Task: estimate the r2SCAN+U+rVV10 result for W2NiO7 (space group Pnna) (remark: the magnetic order is undecided).
Answer: largest atomic magnetic moment 1.71 μB, magnetisation μ0M 0.00 T and energetic preference for ferromagnetism over the lowest-lying alternative ordering 0.0 meV per magnetic atom

Q: What does DFT-r2SCAN give for SrCoRuO5 (space group C2/c)?
A: The largest atomic magnetic moment is 2.57 μB and the magnetisation μ0M is 0.11 T.

Task: estimate the DFT-r2SCAN result for Mg3MnO4 (space group R-3m).
Answer: largest atomic magnetic moment 4.16 μB, magnetisation μ0M 0.00 T and energetic preference for ferromagnetism over the lowest-lying alternative ordering -76 meV per magnetic atom

Task: estimate the DFT-HSE06 result for Mo3AlGa3Mn2BeMgO16 (space group P3m1).
Answer: largest atomic magnetic moment 4.14 μB, magnetisation μ0M 0.00 T and energetic preference for ferromagnetism over the lowest-lying alternative ordering -9 meV per magnetic atom

Task: estimate the DFT-r2SCAN result for PdFeSi (space group P-62m).
Answer: largest atomic magnetic moment 2.20 μB, magnetisation μ0M 0.00 T, modulus of the electron spin polarization P(EF) 0.00 % and energetic preference for ferromagnetism over the lowest-lying alternative ordering -71 meV per magnetic atom

Q: What does r2SCAN+rVV10 give for NiAs-type TiSb (space group P63/mmc) (remark: the magnetic order is undecided)?
A: The largest atomic magnetic moment is 0.30 μB, the magnetisation μ0M is 0.00 T, the modulus of the electron spin polarization P(EF) is 0.00 % and the energetic preference for ferromagnetism over the lowest-lying alternative ordering is -2 meV per magnetic atom.

Experiment gives FeGe2 (I4/mcm) an ordered moment of 1.2 μB (for Fe).
Task: estimate the DFT-r2SCAN result for FeGe2 (space group I4/mcm).
Answer: largest atomic magnetic moment 2.08 μB, magnetisation μ0M 0.00 T, modulus of the electron spin polarization P(EF) 0.00 % and energetic preference for ferromagnetism over the lowest-lying alternative ordering -68 meV per magnetic atom

Task: estimate the DFT-r2SCAN result for Ag2SiO5 (space group P-1) (remark: the magnetic order is undecided).
Answer: largest atomic magnetic moment 0.55 μB, magnetisation μ0M 0.00 T, modulus of the electron spin polarization P(EF) 0.00 % and energetic preference for ferromagnetism over the lowest-lying alternative ordering -3 meV per magnetic atom

Task: estimate the r2SCAN+U result for ScWO4 (space group P2/c).
Answer: largest atomic magnetic moment 0.40 μB, magnetisation μ0M 0.00 T and energetic preference for ferromagnetism over the lowest-lying alternative ordering -10 meV per magnetic atom

Task: estimate the r2SCAN+U result for MoFeF6 (space group P2/c).
Answer: largest atomic magnetic moment 4.07 μB, magnetisation μ0M 0.00 T and energetic preference for ferromagnetism over the lowest-lying alternative ordering -81 meV per magnetic atom

Task: estimate the DFT-r2SCAN result for Co8Hf6Sc3 (space group P4/m).
Answer: largest atomic magnetic moment 1.37 μB, magnetisation μ0M 0.28 T, modulus of the electron spin polarization P(EF) 59 % and energetic preference for ferromagnetism over the lowest-lying alternative ordering 24 meV per magnetic atom

Task: estimate the r2SCAN+U result for WTi2O6 (space group Pnnm).
Answer: largest atomic magnetic moment 0.84 μB and magnetisation μ0M 0.00 T

Task: estimate the r2SCAN+U result for Na3Mg2Mo3O8 (space group I213).
Answer: largest atomic magnetic moment 1.67 μB, magnetisation μ0M 0.00 T and energetic preference for ferromagnetism over the lowest-lying alternative ordering -115 meV per magnetic atom

Task: estimate the DFT-r2SCAN result for IrFe8 (space group I4/mmm).
Answer: largest atomic magnetic moment 2.88 μB, magnetisation μ0M 2.39 T, modulus of the electron spin polarization P(EF) 53 % and energetic preference for ferromagnetism over the lowest-lying alternative ordering 262 meV per magnetic atom

Task: estimate the DFT-r2SCAN result for HgNi2Eu2 (space group Cmmm) (remark: the magnetic order is undecided).
Answer: largest atomic magnetic moment 6.78 μB, magnetisation μ0M 1.48 T, modulus of the electron spin polarization P(EF) 46 % and energetic preference for ferromagnetism over the lowest-lying alternative ordering 1 meV per magnetic atom

Q: What does DFT-r2SCAN give for RuScAu2O6 (space group Pn-3)?
A: The largest atomic magnetic moment is 1.15 μB, the magnetisation μ0M is 0.20 T, the modulus of the electron spin polarization P(EF) is 100 % and the energetic preference for ferromagnetism over the lowest-lying alternative ordering is 29 meV per magnetic atom.

Task: estimate the DFT-r2SCAN result for Y2BeSi (space group Amm2).
Answer: largest atomic magnetic moment 0.15 μB, magnetisation μ0M 0.11 T and modulus of the electron spin polarization P(EF) 6 %

Task: estimate the r2SCAN+rVV10 result for NiBiO2F (space group P4mm).
Answer: largest atomic magnetic moment 1.59 μB, magnetisation μ0M 0.00 T and energetic preference for ferromagnetism over the lowest-lying alternative ordering -76 meV per magnetic atom

Q: What does DFT-r2SCAN give for VNb7 (space group I4/mmm)?
A: The largest atomic magnetic moment is 1.55 μB, the magnetisation μ0M is 0.00 T, the modulus of the electron spin polarization P(EF) is 0.00 % and the energetic preference for ferromagnetism over the lowest-lying alternative ordering is -22 meV per magnetic atom.

Task: estimate the DFT-r2SCAN result for Ag7CdCr8Hf8S32 (space group Fmm2) (remark: the magnetic order is undecided).
Answer: largest atomic magnetic moment 2.85 μB, magnetisation μ0M 0.25 T, modulus of the electron spin polarization P(EF) 57 % and energetic preference for ferromagnetism over the lowest-lying alternative ordering 2 meV per magnetic atom

Q: What does r2SCAN+U give for Mo7Si16PO47N (space group P1) (remark: the magnetic order is undecided)?
A: The largest atomic magnetic moment is 1.06 μB, the magnetisation μ0M is 0.03 T and the energetic preference for ferromagnetism over the lowest-lying alternative ordering is -9 meV per magnetic atom.

Q: What does DFT-r2SCAN give for Ti4Fe4La8As3N12S (space group P4mm)?
A: The largest atomic magnetic moment is 2.91 μB, the magnetisation μ0M is 0.00 T, the modulus of the electron spin polarization P(EF) is 0.00 % and the energetic preference for ferromagnetism over the lowest-lying alternative ordering is -184 meV per magnetic atom.

Task: estimate the DFT-r2SCAN result for Fe8MnHf3 (space group R3m).
Answer: largest atomic magnetic moment 3.65 μB, magnetisation μ0M 1.32 T, modulus of the electron spin polarization P(EF) 5 % and energetic preference for ferromagnetism over the lowest-lying alternative ordering 81 meV per magnetic atom

Task: estimate the r2SCAN+rVV10 result for Mo3TiSb4O4F36 (space group P1) (remark: the magnetic order is undecided).
Answer: largest atomic magnetic moment 1.73 μB, magnetisation μ0M 0.03 T and energetic preference for ferromagnetism over the lowest-lying alternative ordering 0.0 meV per magnetic atom

Task: estimate the DFT-r2SCAN result for V3Ta3Ti2O16 (space group P1) (remark: the magnetic order is undecided).
Answer: largest atomic magnetic moment 1.50 μB, magnetisation μ0M 0.00 T and energetic preference for ferromagnetism over the lowest-lying alternative ordering -4 meV per magnetic atom

Q: What does DFT-r2SCAN give for V2GdO4 (space group Pnma)?
A: The largest atomic magnetic moment is 6.83 μB, the magnetisation μ0M is 0.00 T and the energetic preference for ferromagnetism over the lowest-lying alternative ordering is -55 meV per magnetic atom.

Task: estimate the r2SCAN+U result for Cu5O2(AsO4)2 (space group P-1).
Answer: largest atomic magnetic moment 0.71 μB, magnetisation μ0M 0.00 T and energetic preference for ferromagnetism over the lowest-lying alternative ordering -20 meV per magnetic atom

Q: What does DFT-r2SCAN give for Fe2Mn2O7 (space group Fd-3m)?
A: The largest atomic magnetic moment is 3.92 μB, the magnetisation μ0M is 0.45 T and the energetic preference for ferromagnetism over the lowest-lying alternative ordering is -120 meV per magnetic atom.

Q: What does r2SCAN+U give for Sn8PaCr8As7O48 (space group Cmm2) (remark: the magnetic order is undecided)?
A: The largest atomic magnetic moment is 2.45 μB, the magnetisation μ0M is 0.00 T and the energetic preference for ferromagnetism over the lowest-lying alternative ordering is -1 meV per magnetic atom.

Q: What does DFT-r2SCAN give for Pt7Ni3 (space group C2/m)?
A: The largest atomic magnetic moment is 1.06 μB, the magnetisation μ0M is 0.40 T, the modulus of the electron spin polarization P(EF) is 30 % and the energetic preference for ferromagnetism over the lowest-lying alternative ordering is 27 meV per magnetic atom.

Task: estimate the r2SCAN+rVV10 result for Ba6O (space group R-3).
Answer: largest atomic magnetic moment 0.03 μB, magnetisation μ0M 0.03 T and modulus of the electron spin polarization P(EF) 30 %

Q: What does DFT-r2SCAN give for CoCuBa2N2 (space group Pbcm)?
A: The largest atomic magnetic moment is 1.43 μB, the magnetisation μ0M is 0.00 T, the modulus of the electron spin polarization P(EF) is 0.00 % and the energetic preference for ferromagnetism over the lowest-lying alternative ordering is -191 meV per magnetic atom.